First-principles data

compound & space group & system & method & remark & theoretical band gap [eV] & experiment \\
\hline
CsZnNpSe3 & Cmcm & - & DFT-HSE06 & - & 1.7 & - \\
CaMg2Sb2 & I4/mmm & - & DFT (LDA) & - & 0.0 & - \\
Cr2IrPt & Pmm2 & - & DFT-r2SCAN & - & 0.0 & - \\
chalcopyrite copper gallium telluride & - & - & DFT-HSE06 & - & 1.4 & band gap 1.2 eV \\
VSi2O6 & C2/c & - & r2SCAN+U & - & 1.0 & - \\
Sr3AgZn & P2_1/m & - & DFT-r2SCAN & - & 0.0 & - \\
Sr2AuSb & Fm-3m & - & MN12-SX & - & 1.2 & - \\
Fr2NaHoBr6 & Fm-3m & - & r2SCAN+rVV10 & 4f levels left out & 4.9 & - \\
Mn4NiIrAl2 & P-4m2 & - & DFT-r2SCAN & - & 0.0 & - \\
MnInPaO6 & P312 & - & r2SCAN+U & - & 2.4 & - \\
Li2SiWO6 & R3 & - & PBEsol0 & - & 5.3 & - \\
C28H20N2O4 & C2/c & under 1.5 GPa pressure & HSE06+D3(BJ) & - & 1.6 & - \\
Bi4SSeTe4 & R3m & +2% axial strain in the [11-20] direction & rev-vdW-DF2 & doubtful: the gap is so narrow that the bands may be crossed or inverted & 0.1 & - \\
aluminium oxide (Al2O3) & C2/c & - & DFT-HSE06 & - & 6.8 & Al2O3 (hR10, R-3c): band gap 8.7 eV (ceramic, >99% purity) \\
Mg3Ga2Se6 & R3 & - & r2SCAN+rVV10 & - & 1.8 & - \\
B2 LaMg & Pm-3m & - & DFT-r2SCAN & - & 0.0 & band gap 0 eV (a metal, no gap) \\